Computed values

PBEsol+DMFT gives CsFeSb in P4/nmm (at 4 GPa) a coefficient of the T-linear term in the electronic heat capacity of 14.418 mJ/(mol K²).
r2SCAN+U predicts that ilmenite-type manganese metastannate (MnSnO3) has a vibrational contribution to the entropy at 50 K of 5.5 J/(mol K), a vibrational contribution to the entropy at 100 K of 23.0 J/(mol K), a vibrational contribution to the entropy at 200 K of 63.5 J/(mol K), a vibrational contribution to the entropy at 298 K of 98.5 J/(mol K), a vibrational contribution to the entropy at 600 K of 174.5 J/(mol K) and a vibrational contribution to the entropy at 1000 K of 235.5 J/(mol K).
r2SCAN, harmonic predicts that monoclinic Si4Y2Zr3 in #14 has an upper-to-lower edge frequency ratio of the lowest phonon band gap (r2SCAN, 1 if no gap) of 1.12, a zero-point energy (r2SCAN) of 39.6 meV atom⁻¹ and an entropy of lattice vibrations at 298 K at the r2SCAN level of 247.5 J/(mol K).
DFT (r2SCAN) predicts that monoclinic NiPdSi2 in #11 has an energy above the convex hull of 38 meV atom⁻¹, an atomisation energy per atom of 4.99 eV/atom, a DOS at the Fermi level of 0.32 per eV per atom, a Sommerfeld constant without mass enhancement of 3.00 mJ/(mol K²) and a density ρ of 6.86 g/cc.
r2SCAN, harmonic gives Dy2Pt2Pb in P4/mbm an upper-to-lower edge frequency ratio of the lowest phonon band gap (r2SCAN, 1 if no gap) of 1, a zero-point energy (r2SCAN) of 15.7 meV atom⁻¹ and an entropy of lattice vibrations at 298 K at the r2SCAN level of 246.5 J/(mol K).
As measured, AlAs (F-43m) has a linear thermal expansion coefficient of 5.2 10⁻⁶/K (sphalerite, 300 to 1100 K, mean, from lattice parameter data), a Grüneisen parameter of 0.66 (high-temperature value, thermal expansion), a heat capacity of 43.2 J/(mol K) (300 K, handbook value) and a standard entropy of 60.2 J/(mol K) (cubic, 298 K). PET-OMAD-S (machine-learned potential) predicts that cubic aluminium arsenide (AlAs) has a mean coefficient of linear thermal expansion at T = 300 K of 3.876 ppm/K, an average Grüneisen parameter at 300 K of 0.489, a heat capacity at constant pressure (300 K) of 44.38 J/(mol K) and a third-law entropy at 298.15 K of 56.34 J/(mol K).
PBEsol+DMFT predicts that tetragonal Al4NiSi2Y2 in #139 has a coefficient of the T-linear term in the electronic heat capacity of 7.380 mJ/(mol K²).
Measurements on RuB2 (Pmmn) find a Sommerfeld coefficient of 1.65 mJ/(mol K²) (from 0.085 to 3 K, from the heat capacity, on a polycrystal). PBEsol+DMFT predicts that orthorhombic ruthenium diboride (RuB2) has a coefficient of the T-linear term in the electronic heat capacity of 1.473 mJ/(mol K²).
DFT (r2SCAN) gives rhombohedral HfMnZn17 in #160 an energy above the convex hull of 37 meV atom⁻¹, an atomisation energy per atom of 1.88 eV/atom, a DOS at the Fermi level of 0.22 per eV per atom, a Sommerfeld constant without mass enhancement of 9.9 mJ/(mol K²), a density ρ of 7.97 g/cc and a spin-orbit-corrected formation energy per atom of -0.056 eV/atom.
Experiment gives CeHRuSi (P4/nmm) a Sommerfeld coefficient of 26 mJ/(mol K²). DFT (r2SCAN) gives tetragonal CeHRuSi in #129 an energy above the convex hull of 15 meV atom⁻¹, an atomisation energy per atom of 5.15 eV/atom, a DOS at the Fermi level of 0.50 per eV per atom, a Sommerfeld constant without mass enhancement of 4.68 mJ/(mol K²) and a density ρ of 6.93 g/cc.
DFT (r2SCAN) gives cubic O6PuRb2Y in #225 a vibrational contribution to the entropy at 50 K of 21 J/(mol K), a vibrational contribution to the entropy at 100 K of 76 J/(mol K), a vibrational contribution to the entropy at 200 K of 180 J/(mol K), a vibrational contribution to the entropy at 298 K of 260 J/(mol K), a vibrational contribution to the entropy at 600 K of 419 J/(mol K) and a vibrational contribution to the entropy at 1000 K of 542 J/(mol K).
PBEsol+DMFT gives D019 Fe3Ga a coefficient of the T-linear term in the electronic heat capacity of 85.72 mJ/(mol K²).
DFT (r2SCAN) gives YTaPd6 in P4/mmm an energy above the convex hull of 18 meV atom⁻¹, an atomisation energy per atom of 5.26 eV/atom, a DOS at the Fermi level of 0.33 per eV per atom, a Sommerfeld constant without mass enhancement of 6.16 mJ/(mol K²), a density ρ of 11.69 g/cc and a spin-orbit-corrected formation energy per atom of -0.675 eV/atom.
r2SCAN+rVV10 predicts that monoclinic GeKS4Tb in #4 has an isochoric heat capacity CV at T = 50 K of 51.1 J/(mol K), an isochoric heat capacity CV at T = 100 K of 100.8 J/(mol K), an isochoric heat capacity CV at T = 200 K of 144.2 J/(mol K), an isochoric heat capacity CV at T = 298 K of 158.9 J/(mol K), an isochoric heat capacity CV at T = 600 K of 170.1 J/(mol K) and an isochoric heat capacity CV at T = 1000 K of 172.9 J/(mol K).
PBEsol+DMFT predicts that a (1 1 0)-oriented tetragonal Co2Mo2W surface in #107 (10.9 Å thick layer) has a coefficient of the T-linear term in the electronic heat capacity of 24.750 mJ/(mol K²).
r2SCAN+U+rVV10 gives monoclinic Ag3Br2Cl6Mo in #12 an energy above the convex hull of 19 meV atom⁻¹, a DOS at the Fermi level of 0.19 per eV per atom, a Sommerfeld constant without mass enhancement of 5.4 mJ/(mol K²) and a density ρ of 4.55 g/cc.
DFT (r2SCAN) predicts that hexagonal CoRu7 in #187 has a vibrational contribution to the entropy at 50 K of 8.8 J/(mol K), a vibrational contribution to the entropy at 100 K of 55.2 J/(mol K), a vibrational contribution to the entropy at 200 K of 154.4 J/(mol K), a vibrational contribution to the entropy at 298 K of 225.6 J/(mol K), a vibrational contribution to the entropy at 600 K of 359.2 J/(mol K) and a vibrational contribution to the entropy at 1000 K of 460.0 J/(mol K).
DFT (r2SCAN) gives monoclinic LaO6RuSrZn in #7 a vibrational contribution to the entropy at 50 K of 16 J/(mol K), a vibrational contribution to the entropy at 100 K of 61 J/(mol K), a vibrational contribution to the entropy at 200 K of 153 J/(mol K), a vibrational contribution to the entropy at 298 K of 228 J/(mol K), a vibrational contribution to the entropy at 600 K of 383 J/(mol K) and a vibrational contribution to the entropy at 1000 K of 506 J/(mol K).
DFT (r2SCAN) gives Th2RuB10 in Pbam an energy above the convex hull of 0.0 meV atom⁻¹, an atomisation energy per atom of 6.80 eV/atom, a DOS at the Fermi level of 0.19 per eV per atom, a Sommerfeld constant without mass enhancement of 6.0 mJ/(mol K²), a density ρ of 8.12 g/cc and a spin-orbit-corrected formation energy per atom of -0.638 eV/atom.
Experiment gives AlTi4N3 (P63/mmc) a linear thermal expansion coefficient of 9.7 10⁻⁶/K (polycrystal, 298 to 1370 K, dilatometry), a bulk modulus of 216 GPa (powder, synchrotron X-ray diffraction in a diamond anvil cell to 55 GPa) and a heat capacity of 150 J/(mol K) (ceramic, 298 K). first-order quasi-harmonic phonons in HSE06 (with r2SCAN's k-mesh correction) gives AlTi4N3 in P63/mmc an average linear thermal expansion coefficient at 300 K (HSE06) of 6.9 ppm/K, a HSE06 mean CLTE, 300 K to 1000 K of 8.4 ppm/K, a thermodynamic Grüneisen parameter at 300 K calculated with the HSE06 hybrid functional of 1.60, a (∂P/∂T)_V at 300 K (HSE06) of 4.44 MPa/K, a HSE06 bulk modulus (Reuss average) at 300 K of 213.1 GPa and a Cp(300 K) from HSE06 of 150.4 J/(mol K).
DFT (r2SCAN) gives tetragonal FeZr4 in #87 an energy above the convex hull of 85 meV atom⁻¹, an atomisation energy per atom of 5.46 eV/atom, a DOS at the Fermi level of 1.13 per eV per atom, a Sommerfeld constant without mass enhancement of 13.30 mJ/(mol K²) and a density ρ of 6.81 g/cc.
r2SCAN+rVV10 predicts that C16H12FeN6S4 in P21/c has an isochoric heat capacity CV at T = 50 K of 117 J/(mol K), an isochoric heat capacity CV at T = 100 K of 222 J/(mol K), an isochoric heat capacity CV at T = 200 K of 343 J/(mol K), an isochoric heat capacity CV at T = 298 K of 445 J/(mol K), an isochoric heat capacity CV at T = 600 K of 655 J/(mol K) and an isochoric heat capacity CV at T = 1000 K of 792 J/(mol K).
DFT (r2SCAN) predicts that monoclinic HfIr2 in #12 has an energy above the convex hull of 63 meV atom⁻¹, an atomisation energy per atom of 7.73 eV/atom, a DOS at the Fermi level of 0.39 per eV per atom, a Sommerfeld constant without mass enhancement of 2.79 mJ/(mol K²), a density ρ of 19.44 g/cc and a spin-orbit-corrected formation energy per atom of -0.859 eV/atom.
PBEsol+DMFT gives Y2ZnNi3 in R-3m a coefficient of the T-linear term in the electronic heat capacity of 9.558 mJ/(mol K²).
DFT (r2SCAN) gives cubic Mo5Nb3 in #229 an energy above the convex hull of 10 meV atom⁻¹, an atomisation energy per atom of 6.04 eV/atom, a DOS at the Fermi level of 0.48 per eV per atom, a Sommerfeld constant without mass enhancement of 9.12 mJ/(mol K²) and a density ρ of 9.61 g/cc.
PBEsol+DMFT gives tetragonal SnV2 in #139 ((100) plane strained biaxially by +1%) a coefficient of the T-linear term in the electronic heat capacity of 6.357 mJ/(mol K²).
PBEsol+DMFT gives FeSi2 in Fm-3m (+1% biaxial strain in the (111) plane) a coefficient of the T-linear term in the electronic heat capacity of 9.399 mJ/(mol K²).
DFT (r2SCAN) predicts that orthorhombic CeCuGe2 in #63 has an atomisation energy per atom of 4.53 eV/atom, a DOS at the Fermi level of 0.42 per eV per atom, a Sommerfeld constant without mass enhancement of 3.92 mJ/(mol K²) and a density ρ of 7.40 g/cc.
DFT (r2SCAN) predicts that cubic AlC4Ti3 in #221 has a gravimetric heat capacity (T = 300 K) of 0.668 J/(g K) and an electronic part of the specific heat of 1.6 J/(mol K).
DFT (r2SCAN) predicts that cubic FeGa3Y in #221 has an energy above the convex hull of 100 meV atom⁻¹, an atomisation energy per atom of 3.87 eV/atom, a DOS at the Fermi level of 0.43 per eV per atom, a Sommerfeld constant without mass enhancement of 5.10 mJ/(mol K²) and a density ρ of 6.82 g/cc.
a learned potential, harmonic, on a structure that the potential relaxed and DFT didn't predicts that rhombohedral KMnO4V in #148 has a MLIP ratio of the top to the bottom of the first phonon gap (1 if gapless) of 1.06, a zero-point energy from a machine-learned potential of 63.4 meV atom⁻¹ and a S_vib (298 K, MLIP) of 157.5 J/(mol K).
PBEsol+DMFT predicts that Ni6InSb in P4/mmm has a coefficient of the T-linear term in the electronic heat capacity of 18.144 mJ/(mol K²).